Computed values

crystal, symmetry, system, experimental value, functional, V/N [A^3/atom]
RhNiAl2, "Fm-3m, no. 225", -, -, rSCAN, 12.6
La6ZnSb2, "P-62m, no. 189", -, -, r2SCAN+rVV10, 32.5
RbAuF6, R-3, -0.5% biaxial strain in the (0001) plane, -, vdW-DF-C09, 15.2
Ga5AlN6, "Cmmm, no. 65", -, -, r²SCAN, 9.2
CsMnCl4, "C2/m, no. 12", -, -, r2SCAN+U+rVV10, 29.6
Sr2MnTiO6, "P4/mmm, no. 123", -, -, r2SCAN+U, 11.5
Na2HgSnS3Te, "Cm, no. 8", -, -, r2SCAN50, 27.4
orthorhombic-I ZrO2, "Pbca, no. 61", -, ZrO2 (P21/c): volume = 11.88 Å³/atom (diffraction), MACE-MPA-0 (machine-learned potential), 11.7
BiSbTe2Br2, Pm, -, -, vdW-DF3-opt2, 33.7
Sn2Se3, R-3m, -, -, vdW-DF3-opt1, 25.5
epsilon-Ag3Sn, -, -, volume = 18.49 Å³/atom (diffraction), optB88-vdW, 19.6
Cd3AsI2Br, "Pm, no. 6", -, -, r2SCAN+rVV10, 35.8
LaAg2Al2, "I4/mmm, no. 139", -, -, SevenNet-l3i5 (machine-learned potential), 21.9
VCo3, Pm-3m, +2.4% biaxial strain in the (001) plane, unstrained VCo3 (P6/mmm): volume = 11.21 Å³/atom (diffraction), MEAM (force field), 11.4
Y4Sc5, Fmmm, -, -, r²SCAN, 28.9
CaIrNiSi2, "I-4m2, no. 119", -, -, HSE06, 15.7
MgZr2Ru5Si2, "P4/mbm, no. 127", -, -, r²SCAN, 15.3
Au3Cu, I4/mmm, -, Au3Cu (Pm-3m): volume = 17.07 Å³/atom (diffraction), rMS-RPBEl, 15.9
ZnPa2O6, P-31m, -, -, r2SCANh, 14.0
HfRuGa5, "P4/mmm, no. 123", -, -, r²SCAN, 16.7
Pd7Hg, "Fm-3m, no. 225", -, -, PBEsol, 15.1
MnFe2Ru, "F-43m, no. 216", -, -, r²SCAN, 12.8
NdCuCoP2, "I-4m2, no. 119", -, -, PET-OMat-S (machine-learned potential), 15.3
In2AuAg, "Fm-3m, no. 225", -, -, LDA+SOC, 19.3
Cu2GaAl2, "P-3m1, no. 164", -, -, TM, 14.4
Li2AgAsSe4, "I-4, no. 82", -, -, r2SCAN+rVV10, 24.3
AgPH2S4, "P1, no. 1", -, -, r²SCAN, 20.5
SnGe, "Pmma, no. 51", 6 GPa, -, PBEsol, 26.0
Ta2Mn3Fe, "R-3m, no. 166", -, -, r²SCAN, 13.6
InHfPSe6, C2/m, -, -, r2SCAN+rVV10, 26.4
ScTi2Al3, Cmmm, -, -, PBEsol, 16.8
YZrF7, "P21, no. 4", -, -, r²SCAN, 15.5